DFT results

scheelite NbLaO₄ by r²SCAN+SOC → spin-splitting energy ΔE (VB) 0.00 meV, spin-splitting coefficient αVB 0.00 eV Å, spin splitting of the conduction band 0.00 meV, spin-splitting coefficient α for conduction electrons 0.00 eV Å
rhombohedral InZrSeS (space group R3m, rhombohedral) by PBEsol → minimum optical phonon frequency ω_min at the Γ point (imaginary modes negative) 23.02 cm⁻¹
triclinic Ga₂Be₆Cd₂₇S₃₅ (space group P1, triclinic) by HSEsol → average volume per atom 22 Å³/atom
rhombohedral ordered Mg₀.₅Cd₀.₅Te (space group R3m, rhombohedral), Cdᵢ by r²SCAN+rVV10 with HSE06 band edges (remark: further charges may be stable) → ZPL for capture of a valence-band hole (initial charge state +1) 1.56 eV, lattice relaxation energy for hole capture by the +1 charge state 0.33 eV, average phonon energy for hole capture in charge state +1 18 meV, classical energy barrier for hole capture by multiphonon emission at charge +1 1.16 eV, Eem (radiative h⁺ capture, initial charge +1) 1.23 eV
In4AlAs3Sb2 (space group Imm2) by PBEsol → average volume per atom 30 Å³/atom
tetragonal Li₂O (space group P4₂/mnm, tetragonal), under uniaxial strain of -1.5% in the [100] direction by HSE06+BSE → exciton binding energy (lowest direct state) 0.713 eV, optical gap (lowest bright exciton) 4.516 eV, refractive index at λ = 589 nm from the Bethe–Salpeter equation 1.887; vs measured: unstrained Li2O (Fm-3m): refractive index 1.644 (at 589 nm, handbook value)
ZnAl2SnSb4 (space group P-42m) by HSE06 → computed minimum vertical gap between the valence and conduction bands 0.51 eV, computed SOC-corrected band gap 0.14 eV
rhombohedral CuBiO₂ (space group R-3m, rhombohedral) by r²SCAN+U → theoretical density 7.34 g/cm3, energy relative to competing phases 129 meV per atom
trigonal Bi₂Te₃ (space group P-3m1, trigonal), negative charge carriers (e⁻) by HSE06+SOC → thermoelectric power at 900 K and a carrier density of 1e+18 cm⁻³ -41 μV K⁻¹, thermoelectric power at 900 K and a carrier density of 1e+19 cm⁻³ -59 μV K⁻¹, thermoelectric power at 900 K and a carrier density of 1e+20 cm⁻³ -83 μV K⁻¹
InAl5As3Bi3 (space group P3m1) by PET-OMAD-S (machine-learned potential) → bulk modulus K 50 GPa
MgNi2Ga (space group Fm-3m) by r2SCAN → n(Ni 3d) per atom summed over filled states 9.0, barycentre of the filled part of the Ni 3d band referenced to the Fermi energy -1.93 eV, n(Ga 4s) per atom summed over filled states 1.4, barycentre of the filled part of the Ga 4s band referenced to the Fermi energy -7.44 eV, n(Ga 4p) per atom summed over filled states 3.0, barycentre of the filled part of the Ga 4p band referenced to the Fermi energy -3.71 eV
orthorhombic ScSbS₃ (space group Pnma, orthorhombic) by HSE06 → computed minimum vertical gap between the valence and conduction bands 2.19 eV
orthorhombic CuAu (space group Pmmn, orthorhombic) by optB88-vdW (remark: doubtful: it relaxed to a cell whose proportions differ from the given one's by over 8%) → average volume per atom 15 Å³/atom; vs measured: CuAu (P4/mmm): volume 14.39 Å³/atom (diffraction)
RbLiUS3 (space group Cmcm) by r²SCAN+rVV10 shifted to the HSE06 gap → long-wavelength index of refraction 2.12, ion-clamped dielectric constant 4.50, refractive index n (λ = 589 nm) 2.22, Δn (long-wavelength limit) 0.197, double refraction for 589 nm light 0.252, direct absorption edge (α = 1 μm⁻¹) 2.84 eV
orthorhombic AlAgTi (space group Cmcm, orthorhombic) by r2SCAN → EFG Vzz (Ti) -1.71 ×10²¹ V/m², EFG asymmetry parameter η at the Ti site 0.88, Ti quadrupolar coupling constant CQ (absolute value) 10.2 MHz, highest ν_NQR(Ti) 2.01 MHz, EFG Vzz (Ag) -1.93 ×10²¹ V/m², EFG asymmetry parameter η at the Ag site 0.77
hexagonal Ti₆SiBi₂ (space group P-62m, hexagonal) by r2SCAN → bulk modulus K 107 GPa